First-principles data

In experiments on Sn2Ta2O7 (sukulaite, Fd-3m), the density is 8.33 g/cm³ (synthetic).
Q: What does r2SCAN meta-GGA give for Sn2Ta2O7 (space group I41md)?
A: The theoretical density is 7.76 g/cc, the decomposition energy (negative if stable) is 103 meV atom⁻¹ and the E_coh is 6.24 eV/atom.

Q: What does HSE06 hybrid DFT give for MgBe2N2 (space group P-3m1)?
A: The calculated bandgap energy is 5.42 eV.

Task: estimate the r²SCAN+rVV10 result for IrSCl (space group Pmmn).
Answer: ΔE_f -0.61 eV/atom

Q: What does r²SCAN+rVV10 give for AgCu2TaS4 (space group P-42m)?
A: The V/N is 22.3 Å³ per atom.

Q: What does r2SCAN meta-GGA give for BAsO3 (space group R3)?
A: The theoretical density is 2.29 g/cc and the E_coh is 5.35 eV/atom.

Task: estimate the r2SCAN meta-GGA result for Na2GaAlSi2O8 (space group P-4).
Answer: ΔE_f -2.72 eV/atom

Q: What does mBJ give for yttrium fluoroselenide (YSeF) (space group Pnma)?
A: The calculated offset of the smallest direct gap above E_g from the modified Becke–Johnson (mBJ) potential is 0.38 eV.

Q: What does PET-OMAD-S (machine-learned potential) give for sodium indate (NaInO2) (space group R-3m) (remark: without LO-TO splitting)?
A: The maximum zone-center phonon frequency (no LO-TO splitting) is 465 cm-1.

Q: What does DFT (PBE) give for calcium cyanamide (CaCN2) (space group R-3m) (biaxial ε_∥ = +1.6%, (0001) plane)?
A: The directionally averaged hole effective mass (harmonic mean) is 0.884 m_0, the energy relative to the unstrained structure is 2.432 meV atom⁻¹ and the mean in-plane normal stress in the tension-positive convention is 1.611 GPa.

In the lab, As2O3 (P21/c) shows a density of 4020 kg/m³, or 4.02 g/cm³ (monoclinic (claudetite II)).
Task: estimate the DFT-LDA result for claudetite (arsenic(III) oxide) (space group P21/c).
Answer: theoretical density 4.38 g/cc

Q: What does r²SCAN+U give for Fe3TiO6 (space group P-1)?
A: The magnetic moment is 0.40 μB/atom.

Task: estimate the HSE06 hybrid DFT result for Ag4P2S7 (space group C2/c).
Answer: ΔE_f -0.27 eV/atom

Q: What does r2SCAN meta-GGA give for BaSc2F8 (space group Amm2)?
A: The ΔE_f is -4.19 eV/atom.

Task: estimate the r²SCAN+rVV10 result for Mg3SnTe (space group P3m1).
Answer: V/N 27.9 Å³ per atom

Task: estimate the rSCAN result for AlB2P2As (space group I-4m2).
Answer: calculated bandgap energy 0.83 eV

Task: estimate the r2SCAN meta-GGA result for U3Co9Ni2B4 (space group P6/mmm).
Answer: highest magnetic moment on any atom 2.04 Bohr magnetons, magnetization 0.03 T and absolute spin polarisation at the Fermi level 51 %

Task: estimate the r2SCAN meta-GGA result for ErMgZn2 (space group Fm-3m).
Answer: ΔE_f -0.37 eV/atom

Q: What does r²SCAN+rVV10 give for NbI3 (space group P63/mcm)?
A: The theoretical density is 5.41 g/cc, the decomposition energy (negative if stable) is 51 meV atom⁻¹, the E_coh is 3.36 eV/atom and the total DOS at the Fermi energy is 0.62 per eV per atom.

Q: What does r2SCAN meta-GGA give for Co2Ni2P (space group P4/nmm)?
A: The V/N is 11.2 Å³ per atom.

Q: What does SCAN give for the La_Ba defect in barium hydride (BaH2) (space group Pnma) (substituted fraction x = 1/8) (remark: doubtful: it includes the strain energy of another functional's geometry)?
A: The substitutional energy is 0.65 eV.

Q: What does DFT (PBEsol) give for Sc2InN3 (space group P-3m1)?
A: The V/N is 11.6 Å³ per atom.

Q: What does DFT-LDA give for GeSi5N8 (space group I-4) (biaxial ε_∥ = -2%, (110) plane) (remark: doubtful)?
A: The directionally averaged hole effective mass (harmonic mean) is 1.299 m_0.

Q: What does r2SCAN meta-GGA give for Y2Au4InSn (space group R-3m)?
A: The shear modulus of elasticity is 21 GPa and the elastic modulus is 59 GPa.

Task: estimate the r2SCAN meta-GGA result for ScRhH (space group P4/mmm).
Answer: decomposition energy (negative if stable) 48 meV atom⁻¹ and total DOS at the Fermi energy 0.27 per eV per atom

As measured, CaSiN2 (Pbca) has an optical gap of 4.5 eV (at an unstated temperature, by diffuse reflectance).
Task: estimate the HSE06 hybrid DFT result for calcium silicon nitride (CaSiN2) (space group I-42d).
Answer: calculated direct band gap 5.56 eV and theoretical density 3.33 g/cc

Q: What does r2SCAN meta-GGA give for CaVO2 (space group R-3m)?
A: The theoretical density is 4.46 g/cc, the decomposition energy (negative if stable) is 27 meV atom⁻¹ and the E_coh is 5.83 eV/atom.

Q: What does DFT (PBEsol) give for NbVN2 (space group P-6m2) (remark: doubtful)?
A: The phonon-limited in-plane resistivity ρ_ab at 300 K is 26.83 uOhm cm, the phonon-limited resistivity along the c axis at 300 K is 44.76 uOhm cm, the e-ph coupling constant is 0.098 and the mean free path of electrons at 300 K is 19.86 nm.

Q: What does DFT (PBEsol) give for CaDyS2 (space group Fd-3m) (wavelength: 555, thickness: 200)?
A: The smallest principal value of ħω_p is 4.64 eV, the second-highest principal plasma energy divided by the highest is 1, the width of the transparency window above the lowest plasmon is 1.21 eV, the reflectivity at 555 nm is 5 %, the LSPR quality factor −ε′/ε″ (λ = 555 nm) is 0.00 and the perceptual lightness L* is 38.

Task: estimate the PET-OMAD-S (machine-learned potential) result for MgZnO2 (space group R-3m) (+0.8% uniaxial strain along [1-100]) (remark: without LO-TO splitting).
Answer: maximum zone-center phonon frequency (no LO-TO splitting) 532 cm-1

Q: What does DFT (PBE) give for RbLiO (space group Pnma)?
A: The theoretical density is 3.38 g/cc, the decomposition energy (negative if stable) is -5 meV atom⁻¹ and the E_coh is 3.21 eV/atom.

Task: estimate the DFT (PBEsol) result for osmium disulfide (OsS2) (space group Pnnm) (remark: without LO-TO splitting).
Answer: maximum zone-center phonon frequency (no LO-TO splitting) 516 cm-1

Q: What does GW (G0W0@PBE) give for InGaS2 (space group R3m)?
A: The calculated E_g (direct) is 1.874 eV.